Calculations on the C_S–Ta_Mo pair in 2H-MoS2 (P6_3/mmc, No. 194) with hybrid DFT (HSE06) yield a (-/2-) charge transition level above the VBM of 1.19 eV and a (-/2-) charge transition level below the CBM of 0.24 eV. With r2SCAN+rVV10, we obtain for Y8C3S (R-3m) a net spin moment of 0.18 μB per atom. With DFT (r2SCAN), we obtain for TaVB3 (Cmcm, No. 63) a Ta 5d electron count per atom (filled states) of 4.0, a centroid of the occupied Ta 5d PDOS (E_F = 0) of -4.97 eV, a V 3d electron count per atom (filled states) of 3.9, a centroid of the occupied V 3d PDOS (E_F = 0) of -2.59 eV, a B 2p electron count per atom (filled states) of 2.6 and a centroid of the occupied B 2p PDOS (E_F = 0) of -5.88 eV. Experimentally, Pt3Sn (Pm-3m) has a formation enthalpy of -200.8 kJ/mol (298 K, direct calorimetry). Calculations on Cu3Au-type Pt3Sn with DFT (r2SCAN) yield a heat of formation of -0.39 eV per atom. Calculations on Lu3Ni2Ge3 (Cmcm, No. 63) with DFT (r2SCAN) yield an interband contribution to ε_2 at 0.5 eV of 34, an interband contribution to ε_2 at 0.75 eV of 41, an interband contribution to ε_2 at 1 eV of 29, an interband contribution to ε_2 at 1.25 eV of 24, an interband contribution to ε_2 at 1.5 eV of 20 and an interband contribution to ε_2 at 2 eV of 17. Calculations on VOF2 (Cc, No. 9) with hybrid DFT (HSE06) yield a calculated E_gap of 3.67 eV. Calculations on Sr2Au3ZnGe4 (P-4m2, No. 115) with DFT (r2SCAN) yield a volume-normalised absorption cross-section of a small spherical particle in water over 400–700 nm of 19 μm²/μm³ and a volume-normalised absorption cross-section of a small spherical particle in water over 700–1350 nm of 7.2 μm²/μm³. With DFT (r2SCAN), we obtain for Na2Zn(SeO4)2·2H2O (P-1, No. 2) an electric field gradient V_zz at Na of -0.86 ×10²¹ V/m², a quadrupole asymmetry parameter for sodium of 0.57, an absolute value of the nuclear quadrupole coupling constant of sodium of 2.16 MHz, a highest NQR transition frequency for Na of 1.14 MHz, an electric field gradient V_zz at Zn of -4.86 ×10²¹ V/m² and a quadrupole asymmetry parameter for zinc of 0.47. Calculations on P2/c Lu2WO6(001) on Pnma YFeO3(100) with r2SCAN+rVV10 yield a work of separation W_sep of 2.20 J m-2 and a shortest interatomic distance across the interface of 1.93 Å. Calculations on CaPdPt3B (P6/mmm, No. 191) with DFT (r2SCAN) yield an atomic volume of 16.2 Å^3/atom. Calculations on the Al_Zn defect in ZnSc2S4 (Fd-3m, No. 227) (in the growth limit that most favours this defect) with r2SCAN with HSE06 band edges (remark: Its formation energy is below zero at every Fermi level, so either the crystal takes up this defect in bulk, or a competing phase that would limit it isn't listed) yield a defect formation energy of the +1 charge state for E_F at the valence band edge of -1.83 eV and a defect formation energy of the 0 charge state for E_F at the valence band edge of -0.28 eV. With DFT (r2SCAN), we obtain for Zr12ZnAl3 (P4/mmm) a resistivity–mean free path product along the worst axis of 16.4 ×10⁻¹⁶ Ω m². With r2SCAN+rVV10, we obtain for Ag6TiCl12 (R-3) an electric field gradient V_zz at Ag of 3.28 ×10²¹ V/m², a quadrupole asymmetry parameter for silver of 0.76, an electric field gradient V_zz at Ti of -0.32 ×10²¹ V/m², a quadrupole asymmetry parameter for titanium of 0.00, an absolute value of the nuclear quadrupole coupling constant of titanium of 1.90 MHz and a highest NQR transition frequency for Ti of 0.408 MHz. Calculations on Fr6RaCl8 (Fm-3m, No. 225) with r2SCAN+rVV10 yield a heat of formation of -2.33 eV per atom. Calculations on Ba2GaO3Br (P4/nmm, No. 129) with DFT (r2SCAN) yield a m_e* of 0.38 m_0. With DFT (r2SCAN), we obtain for La2ZnIn8 (P4/mmm) an unscreened free-carrier plasma energy ħω_p of 5.02 eV, a minimum unscreened plasma energy over polarizations of 4.48 eV, a lowest plasmon energy of 11.73 eV, a LSPR quality factor −ε′/ε″ (λ = 633 nm) of 0.85, a solar absorptance of an opaque sample of 26 % and a luminous transmittance T_lum for a 10 nm thin film of 22 %. Calculations on amorphous B70H30 (2.133 g/cc) with r2SCAN+rVV10 (remark: a learned potential made the glass; the glass is under strong stress; the alloy has partly unmixed; this method failed its lab check; its conductivities tend to be low) yield an Allen-Feldman thermal conductivity at room temperature of 1.13 W m⁻¹ K⁻¹ and a D_th at room temperature of 0.442 mm²/s. With DFT (r2SCAN), we obtain for defect chalcopyrite HgGa2Se4 (I-4, No. 82) (uniaxial strain ε = +2% along [001]) a mean lateral strain ε_lat of -0.780 %. Calculations on Ir2InGa2 (I4/mmm) with DFT (r2SCAN) yield an interband contribution to ε_2 at 3 eV of 14 and an interband contribution to ε_2 at 5 eV of 11. With hybrid DFT (HSE06), we obtain for the (10-2) surface plane of Na3AlS3 (P2_1/c, No. 14) (top layer Na, then Na, from the bulk band edges) a valence band maximum below the vacuum level of 5.16 eV. Calculations on Hg2Ru2O7 (Fd-3m, No. 227) with hybrid DFT (HSE06) yield a calculated E_gap of 1.09 eV. With r2SCAN+rVV10, we obtain for C9H14N4O4 (P2_1, No. 4) a mean Bader effective charge Q_B of C of 0.69 e, a mean Bader effective charge Q_B of H of 0.20 e, a mean Bader effective charge Q_B of O of -1.18 e and a mean Bader effective charge Q_B of N of -1.05 e. Calculations on Cs2RbAg3P2 (R-3m, No. 166) with r2SCAN+rVV10 yield a mean Bader effective charge Q_B of Cs of 0.70 e, a mean Bader effective charge Q_B of Rb of 0.80 e, a mean Bader effective charge Q_B of Ag of -0.10 e and a mean Bader effective charge Q_B of P of -0.96 e. With r2SCAN+U, we obtain for Co2TeO3 (C2/c, No. 15) (absolute temperature 600 K) a median group velocity of heat-carrying phonons along the direction of lowest thermal conductivity of 1.1 km/s and a median heat-carrier lifetime in the least thermally conductive direction of 2.0 ps. With DFT-PBEsol, we obtain for Sc3GaAl3N7 (R3m, No. 160) (uniaxial strain ε = -1% along [1-100]) a hole conductivity effective mass (directional harmonic mean) of 0.659 m_0, an energy difference ΔE with respect to the unstrained lattice of 1.258 meV per atom and a σ (uniaxial, tension positive) of -4.028 GPa. Calculations on Na4PoSe (P4/mmm, No. 123) with r2SCAN+rVV10 yield an electric field gradient V_zz at Se of -3.19 ×10²¹ V/m² and a quadrupole asymmetry parameter for selenium of 0.00. With DFT (r2SCAN), we obtain for Sc3O2Se2 (C2/m, No. 12) an electric field gradient V_zz at O of -0.75 ×10²¹ V/m², a quadrupole asymmetry parameter for oxygen of 0.56, an absolute value of the nuclear quadrupole coupling constant of oxygen of 0.464 MHz, a highest NQR transition frequency for O of 0.132 MHz, an electric field gradient V_zz at Se of 3.36 ×10²¹ V/m² and a quadrupole asymmetry parameter for selenium of 0.22. With DFT (r2SCAN), we obtain for Hf3V3N (Fd-3m) an absolute value of the nuclear quadrupole coupling constant of nitrogen of 0.176 MHz and a highest NQR transition frequency for N of 0.155 MHz. With DFT (r2SCAN), we obtain for the (110) surface of Mg2CrRh5B2 (P4/mbm) (ending in half a plane of Cr over MgRh2) an isotropic part of the surface stress tensor (positive for tension) of 2.2 N/m. Calculations on Pt3Sn2S2 (R-3m, No. 166) with DFT (LDA) yield an atomic volume of 19.2 Å^3/atom. Calculations on Mg2Al3VS8 (R-3m, No. 166) with r2SCAN shifted to the HSE06 gap yield a refractive index at 589 nm (E ⊥ c) of 2.33 and a real part of the refractive index for E ∥ c at 589 nm of 2.41. Calculations on D019 WCo3 (P6_3/mmc, No. 194) (-3% strain along [0001], no Poisson relaxation) with PET-OMat-S (machine-learned potential) yield a wavenumber of the lowest-lying optical phonon at the Brillouin zone centre (negative if imaginary) of 111.0 cm⁻¹.